Calculated properties

In the lab, MnGa4 (Im-3m) shows a Sommerfeld coefficient of 9.15 mJ/(mol K²) (at low temperatures, by relaxation calorimetry, on several crystals glued together). Within PBEsol+DMFT, MnGa4 in Im-3m (+2% biaxial strain in the (001) plane) is found to have a linear specific heat coefficient γ of 20.090 mJ/(mol K²). Within PBEsol+DMFT, Zr2Cr2AlC3 in P63/mmc is found to have a linear specific heat coefficient γ of 36.784 mJ/(mol K²). norbergite-type Fe₃BO₆ was studied in r2SCAN+U, where its constant-volume heat capacity at 50 K equals 13 J/(mol K), its constant-volume heat capacity at 100 K equals 55 J/(mol K), its constant-volume heat capacity at 200 K equals 127 J/(mol K), its constant-volume heat capacity at 298 K equals 171 J/(mol K), its constant-volume heat capacity at 600 K equals 223 J/(mol K) and its constant-volume heat capacity at 1000 K equals 239 J/(mol K). Ag₆IrF₁₂ in R3̄, No. 148 was studied in r²SCAN, where its S_vib(50 K) equals 104 J/(mol K), its S_vib(100 K) equals 256 J/(mol K), its S_vib(200 K) equals 492 J/(mol K), its S_vib(298 K) equals 657 J/(mol K), its S_vib(600 K) equals 971 J/(mol K) and its S_vib(1000 K) equals 1210 J/(mol K).